Calculated properties

With PBEsol, we obtain for MgPbSeTe in R3m (remark: without LO-TO splitting) a maximum zone-center phonon frequency (no LO-TO splitting) of 204 cm^-1. With PET-OMat-S (machine-learned potential), we obtain for InSn in P4/mmm (remark: doubtful: the cell and its end members may not have kept one structure) a mixing enthalpy (reference states: In and Sn, both in space group I4/mmm) of -12.90 meV per atom. Calculations on MnOs in Pm-3m with r2SCAN yield a mass per unit volume of 15.13 g/cm³, an energy relative to competing phases of -6 meV per atom, an atomisation energy per atom of 5.73 eV/atom and a D(E_F) of 0.44 per eV per atom. Calculations on In3SbP2 in I-4m2 (under biaxial strain of -1.5% in the (110) plane) with LDA+SOC yield a minimum optical phonon frequency ω_min at the Γ point (imaginary modes negative) of 39.45 cm^-1. Calculations on NbCuK2Se4 in Fddd with r²SCAN+rVV10 yield an energy release (−ΔE) on reactive uptake of O2 of 5.59 eV per molecule and an O2 uptake by weight in the first reaction step of 5.6 %. Calculations on ZnSr2As2 in I4/mmm with WC (remark: doubtful: it includes the strain energy of another functional's geometry) yield a ΔE_f of -0.83 eV/atom. With r2SCAN, we obtain for Sr2MnOsO6 in C2/c a volume per atom of 12.1 Å^3/atom. With PBEsol, we obtain for MoNbTaP3 in R3 a computed energy gap of 0.00 eV. With PBE, we obtain for Gd6O7Se2 in P-3m1 a highest magnetic moment on any atom of 6.79 μ_B, a saturation magnetic polarisation J_s of 0.00 T and a ferromagnetic stabilization energy relative to the lowest competing magnetic order of -8 meV per magnetic atom. Calculations on BeNaBO3 in P6_3/m with r2SCAN yield a high-frequency dielectric constant of 2.51. With PBEsol, we obtain for Ba2PI in R-3m a volume per atom of 38.7 Å^3/atom. With r²SCAN+rVV10, we obtain for AcTlTe2 in P4/mmm a mass per unit volume of 8.26 g/cm³, an atomisation energy per atom of 4.01 eV/atom and a D(E_F) of 0.028 per eV per atom. With r²SCAN+rVV10, we obtain for Cu5Ta2S8 in I-42m a ΔE_f of -0.67 eV/atom. With r²SCAN+rVV10, we obtain for NaH3F4 in P6_322 a ΔE_f of -2.06 eV/atom. With r2SCAN, we obtain for NiV2H6 in Immm a highest magnetic moment on any atom of 1.29 μ_B, a saturation magnetic polarisation J_s of 0.00 T, a magnitude of the spin polarization at the Fermi level of 0.0 % and a ferromagnetic stabilization energy relative to the lowest competing magnetic order of -183 meV per magnetic atom. With r²SCAN+rVV10, we obtain for Au2Li3I5 in C222 a maximum Brillouin figure of merit n⁷p²/(ρv) of 1817.8 10⁻⁹ m² s/kg, a mean refractive index change per unit pressure of 78.82 10⁻³ per GPa, a max. stress optical coefficient (SOC) of 72.56 per TPa and a max. AOFM for longitudinal acoustic waves of 260.4 10⁻¹⁵ s³/kg. Calculations on AlHSe in C2/m with r²SCAN+rVV10 yield a mass per unit volume of 3.44 g/cm³, an energy relative to competing phases of 0 meV per atom and an atomisation energy per atom of 3.51 eV/atom. Experimentally, CoNaF3 (Pnma) has an ordered moment of 2.89 μB (for Co, 4 K, powder neutron diffraction). Calculations on CaIrO3-type CoNaF3 with r²SCAN+U yield a highest magnetic moment on any atom of 2.63 μ_B, a saturation magnetic polarisation J_s of 0.00 T and a ferromagnetic stabilization energy relative to the lowest competing magnetic order of -9 meV per magnetic atom. With r2SCAN, we obtain for the (11-23) surface of YAuSi in P63/mmc a γ_surf of 1.42 J/m^2. Experimentally, unstrained RuO2 (P42/mnm) has a volume of 10.45 Å³/atom (diffraction). With r2SCAN, we obtain for RuO2 in P42/mnm (-0.5% uniaxial strain along [110]) a volume per atom of 10.4 Å^3/atom. With r²SCAN+rVV10, we obtain for Ba2SeS3 in P1 a mass per unit volume of 4.12 g/cm³, an energy relative to competing phases of 25 meV per atom and an atomisation energy per atom of 4.40 eV/atom. With r²SCAN+rVV10, we obtain for AlYBr6 in R3 a volume per atom of 30.5 Å^3/atom. With r²SCAN+rVV10, we obtain for Ba2ZnCl6 in P21/c a volume per atom of 27.0 Å^3/atom. Calculations on a (110)-cut slab of AlScN2 (parent-cubic {100} orientation, thickness of about 8 Å, with replacement of the outermost scandium by gallium) with PBE yield an E_vac − E_CBM of 3.59 eV.